compound	space group	functional	f ion's valence in the Hubbard-I limit
Mg2Eu	P63/mmc	the Hubbard-I limit (on PBEsol, with multiplets scaled to measurement)	2